Calculated properties

DFT-HSE06 run on TaPd intermetallic (P4/mmm, no. 123) finished: atomic volume = 16.0 Å³ per atom
optB88-vdW run on antifluorite Rb2O (Fm-3m), at 1 GPa finished: atomic volume = 25.1 Å³ per atom [experiment: Rb2O (Fm-3m) at ambient pressure: volume = 25.52 Å³/atom (diffraction)]
DFT-r2SCAN run on SrP2O6 (P-31m) finished: atomic volume = 10.9 Å³ per atom [experiment: SrP2O6 (P21/c): volume = 13.76 Å³/atom (diffraction)]
DFT-r2SCAN run on ZrPd5Au6 intermetallic (Immm, no. 71) finished: atomic volume = 16.6 Å³ per atom
DFT-r2SCAN run on thallium sodium copper selenide TlNaCu2Se2 (P-3m1, no. 164) finished: atomic volume = 21.8 Å³ per atom
DFT-r2SCAN run on barium nickelate (BaNiO3) (Pnma, no. 62) finished: atomic volume = 13.2 Å³ per atom [experiment: BaNiO3 (P63mc): volume = 13.20 Å³/atom (diffraction)]
DFT-r2SCAN run on Fe3Co4Ir intermetallic (P4/mmm, no. 123) finished: atomic volume = 11.8 Å³ per atom
DFT (LDA) run on TeCl3 (Cm, no. 8), pressure: 6 GPa finished: atomic volume = 22.4 Å³ per atom
PET-MAD-S 1.6 (machine-learned potential) run on K4Li2AlGaP4 (I222, no. 23), pressure: 8 GPa finished: atomic volume = 19.3 Å³ per atom
DFT-r2SCAN run on RbCuF3 (P4/mbm) finished: atomic volume = 14.2 Å³ per atom
DFT-PBEsol run on CrRu2Ir6 intermetallic (C2/m, no. 12) finished: atomic volume = 13.6 Å³ per atom
DFT-PBEsol run on BaAuZn2Ga (Imm2) finished: atomic volume = 21.7 Å³ per atom
DFT-PBEsol run on Mg4SnTe5 (Imm2) finished: atomic volume = 35.3 Å³ per atom
DFT-r2SCAN run on MnFe8 (I4/mmm) finished: atomic volume = 11.9 Å³ per atom
DFT-HSE06 run on rutile niobium dioxide, pressure: 2.5 GPa finished: atomic volume = 11.5 Å³ per atom [experiment: NbO2 (I41/a) at ambient pressure: volume = 11.68 Å³/atom (diffraction)]
r2SCANh run on Be15SnSe8S8 (Fmm2, no. 42) finished: atomic volume = 16.6 Å³ per atom
DFT (LDA) run on La2AsTe (P4/mmm, no. 123) finished: atomic volume = 29.9 Å³ per atom
DFT-r2SCAN run on Ti5Nb3 intermetallic (Pmm2, no. 25) finished: atomic volume = 17.7 Å³ per atom
PET-OMat-S (machine-learned potential) run on PtFe3 intermetallic (R-3m, no. 166) finished: atomic volume = 13.1 Å³ per atom [experiment: PtFe3 (Pm-3m): volume = 12.97 Å³/atom (diffraction)]
DFT-PBEsol run on strontium iridium boride SrIr2B2 (Fddd, no. 70), biaxially strained by +1.5% in the (001) plane finished: atomic volume = 15.3 Å³ per atom [experiment: unstrained SrIr2B2 (Fddd): volume = 15.19 Å³/atom (diffraction)]
r2SCAN+rVV10 run on C6H20N3O8P (P21, no. 4) finished: atomic volume = 8.2 Å³ per atom
DFT-r2SCAN run on lanthanum palladium phosphide La2PdP2 (P63/mmc, no. 194) finished: atomic volume = 23.9 Å³ per atom
DFT-HSE06 run on AuCuCoSn (Pmmm) finished: atomic volume = 14.8 Å³ per atom
r2SCAN+rVV10 run on In2TeSe2 (I41md) finished: atomic volume = 33.9 Å³ per atom